First-principles data

When Fr2RhO3 (space group Cmcm) is calculated with r2SCAN+rVV10, the atomic volume is 28.0 Å^3/atom.

When strontium pyrotantalate (space group Cmcm, orthorhombic) (at 20 GPa) is calculated with DFT-PBEsol, the atomic volume is 12.0 Å^3/atom. Experiment gives Sr2Ta2O7 (Cmc21) at ambient pressure a volume of 13.84 Å³/atom (diffraction).

When ordered Ta₀.₅Nb₁.₅Ru₃ (space group Amm2, orthorhombic) is calculated with MACE-MPA-0 (machine-learned potential), the atomic volume is 15.9 Å^3/atom.

When Ni₈B₃C (space group P422, tetragonal) (+1.2% biaxial strain in the (110) plane) is calculated with HISS, the atomic volume is 8.4 Å^3/atom.

We ran r2SCAN+rVV10 on LiCdCl₃ (lithium cadmium chloride) (space group P2₁/m, monoclinic) and found that its atomic volume is 21.9 Å^3/atom.

When C₂₈H₁₀F₁₀ (space group P1̄, triclinic) is calculated with r2SCAN+rVV10, the atomic volume is 11.2 Å^3/atom. As measured, it has a volume of 11.82 Å³/atom (160 K, diffraction).

When Sr₂PdCu intermetallic (space group R3m, rhombohedral) is calculated with DFT-r2SCAN, the atomic volume is 32.3 Å^3/atom.

We ran MS-PBEl on PbSnTe₂ (lead tin telluride) (space group P4/mmm, tetragonal) and found that its atomic volume is 33.2 Å^3/atom.

We ran GAM on Al2PAs (space group P21/m) and found that its atomic volume is 22.8 Å^3/atom.

We ran r2SCAN+rVV10 on SrSnS₂ (strontium tin sulfide) (space group Pmc2₁, orthorhombic) and found that its atomic volume is 25.1 Å^3/atom.

When Zr₂Ir₅Si₃ (zirconium iridium silicide) (space group Cmc2₁, orthorhombic) is calculated with DFT-r2SCAN, the atomic volume is 15.1 Å^3/atom.

We ran DFT-r2SCAN on ordered Sr₂Zn₀.₅Cd₀.₅Si₂OS₆ (space group P4̄, tetragonal) (+2% uniaxial strain along [100]) and found that its atomic volume is 23.2 Å^3/atom.